DFT results

Mn2NiTe4 [No. 227] | r2SCAN | crystal density: 6.43 g/cm³ | energy relative to the most stable decomposition products: 68 meV/atom | cohesive energy: 3.26 eV atom⁻¹ | N(E_F): 0.59 per eV per atom
Mo3CaP [No. 164] | r2SCAN | crystal density: 6.28 g/cm³ | energy relative to the most stable decomposition products: 71 meV/atom | cohesive energy: 4.94 eV atom⁻¹ | N(E_F): 0.40 per eV per atom
Bi2GeO5 [Cmc21] | r2SCAN | crystal density: 8.09 g/cm³ | energy relative to the most stable decomposition products: 9 meV/atom | cohesive energy: 4.36 eV atom⁻¹
V3Zr2CsO12 [No. 198] | r2SCAN | crystal density: 3.48 g/cm³ | energy relative to the most stable decomposition products: -23 meV/atom | cohesive energy: 6.31 eV atom⁻¹
Be4NiO5 [Cmc21] | r²SCAN+U | crystal density: 3.93 g/cm³ | energy relative to the most stable decomposition products: 32 meV/atom
Al3VNb2 [No. 12] | r2SCAN | crystal density: 5.552 g/cm³ | mean NN distance: 2.728 Å | a: 9.268 Å | length of lattice vector b: 3.771 Å | unit-cell parameter c: 5.792 Å | lattice angle β of the conventional cell: 110.2 °
C6H23N3NiO7Se [No. 2] | rVV10 | crystal density: 1.856 g/cm³ | mean NN distance: 1.159 Å | a: 7.371 Å | length of lattice vector b: 8.448 Å | unit-cell parameter c: 12.10 Å | Se-site bond length averaged over the 4 nearest neighbours: 1.689 Å
BeCrV5Nb2B4 [No. 124] | r2SCAN | crystal density: 6.34 g/cm³ | energy relative to the most stable decomposition products: 88 meV/atom | cohesive energy: 5.81 eV atom⁻¹ | N(E_F): 0.53 per eV per atom
Mg2MnF6 [P-31m] | r²SCAN+U | crystal density: 3.49 g/cm³ | energy relative to the most stable decomposition products: 23 meV/atom
glassy hafnium aluminum oxide (Hf0.75Al0.25O1.875) | r²SCAN+rVV10 (remark: a learned potential made the glass) | volumetric mass density: 8.17 g/cm³
SnAuPtPd [No. 216] | r2SCAN | crystal density: 15.1 g/cm³
CdBaPF [No. 129] | r2SCAN | crystal density: 5.532 g/cm³ | mean NN distance: 2.676 Å | a: 4.348 Å | unit-cell parameter c: 9.516 Å | P-site bond length averaged over the 4 nearest neighbours: 2.708 Å; vs observed: a = 4.33 Å (powder)
glassy tin indium silicon gallium oxide (Sn0.56In0.2Si0.15Ga0.09O1.855) | r²SCAN+rVV10 (remark: a learned potential made the glass) | volumetric mass density: 5.96 g/cm³
Al2TlAs3 [No. 9] | r²SCAN+rVV10 | crystal density: 5.39 g/cm³ | energy relative to the most stable decomposition products: 47 meV/atom | cohesive energy: 3.54 eV atom⁻¹
ReMo2WB8 [Pm] | r2SCAN | crystal density: 9.888 g/cm³ | mean NN distance: 1.931 Å | a: 5.212 Å | length of lattice vector b: 3.007 Å | unit-cell parameter c: 7.161 Å | lattice angle β of the conventional cell: 104.0 °
amorphous Si31Ge12Te57 | r²SCAN+rVV10 (remark: a learned potential made the glass) | mass per unit volume: 4.463 g/cm³ | elastic modulus: 21.409 GPa | average coordination number: 2.843 | mean bond length ⟨d⟩: 2.547 Å | energy of formation: 0.038 eV atom⁻¹
AgPtZrMg [No. 216] | r2SCAN | crystal density: 9.662 g/cm³ | mean NN distance: 2.858 Å | a: 6.601 Å | Pt-site bond length averaged over the 8 nearest neighbours: 2.858 Å
WOSe [P312] | r²SCAN+rVV10 | crystal density: 9.38 g/cm³ | energy relative to the most stable decomposition products: 42 meV/atom | cohesive energy: 5.99 eV atom⁻¹
MnS [No. 136] | PBEsol (remark: not the ground state) | crystal density: 3.269 g/cm³ | mean NN distance: 2.374 Å | a: 6.658 Å | unit-cell parameter c: 3.987 Å | Mn-site bond length averaged over the 4 nearest neighbours: 2.397 Å; vs observed: MnS (alabandite, Fm-3m): density = 4.0546 g/cm³ (X-ray)
glassy hafnium yttrium zirconium aluminum oxide (Hf0.31Y0.29Zr0.26Al0.14O1.785) | r²SCAN+rVV10 (remark: a learned potential made the glass) | mass per unit volume: 6.410 g/cm³ | elastic modulus: 125.394 GPa | average coordination number of the cations: 6.120 | mean bond length ⟨d⟩: 2.142 Å | energy of formation: -3.688 eV atom⁻¹
Cu3NiW2Ti2Sc [No. 107] | r2SCAN | crystal density: 9.70 g/cm³ | energy relative to the most stable decomposition products: 48 meV/atom | cohesive energy: 5.24 eV atom⁻¹ | N(E_F): 0.58 per eV per atom
NiLaIO6 [No. 149] | r2SCAN | crystal density: 5.77 g/cm³ | energy relative to the most stable decomposition products: -47 meV/atom | cohesive energy: 4.59 eV atom⁻¹
Sb2SiTe5 [P2/m] | r²SCAN+rVV10 | crystal density: 5.67 g/cm³ | energy relative to the most stable decomposition products: 47 meV/atom | cohesive energy: 2.94 eV atom⁻¹
Fe2GeSi [No. 4] | r2SCAN | crystal density: 7.43 g/cm³ | energy relative to the most stable decomposition products: 125 meV/atom | cohesive energy: 4.52 eV atom⁻¹ | N(E_F): 0.38 per eV per atom
glassy aluminum silicon magnesium oxide (Al0.64Si0.29Mg0.07O1.61) | r²SCAN+rVV10 (remark: a learned potential made the glass) | volumetric mass density: 2.89 g/cm³
CuInCa2P2 [No. 187] | r2SCAN | crystal density: 4.106 g/cm³ | mean NN distance: 2.658 Å | a: 4.227 Å | unit-cell parameter c: 8.375 Å | In-site bond length averaged over the 3 nearest neighbours: 2.441 Å
Al7MgCaSr [No. 115] | r2SCAN | crystal density: 2.553 g/cm³ | mean NN distance: 2.785 Å | a: 4.397 Å | unit-cell parameter c: 22.94 Å | average distance from the Al site to its first coordination shell: 2.686 Å
AuSr2O3 [No. 12] | r2SCAN | crystal density: 7.17 g/cm³ | energy relative to the most stable decomposition products: 65 meV/atom | cohesive energy: 4.69 eV atom⁻¹
Al7Au3Yb [No. 167] | r2SCAN | crystal density: 8.05 g/cm³
Fe7Ge3 [No. 12] | r2SCAN | crystal density: 8.06 g/cm³ | energy relative to the most stable decomposition products: 61 meV/atom | cohesive energy: 4.44 eV atom⁻¹ | N(E_F): 0.51 per eV per atom
AlGaBN3 [No. 44] | r2SCAN | crystal density: 4.552 g/cm³ | mean NN distance: 1.773 Å | a: 2.910 Å | length of lattice vector b: 2.920 Å | unit-cell parameter c: 12.84 Å | N-site bond length averaged over the 4 nearest neighbours: 1.813 Å
AlN [No. 160] | r2SCAN | crystal density: 3.265 g/cm³ | mean NN distance: 1.890 Å | a: 3.096 Å | unit-cell parameter c: 37.68 Å | minimum pair distance r_min around Al sites: 1.889 Å; vs observed: AlN (wurtzite, P63mc): density = 3.3 g/cm³ (298 K)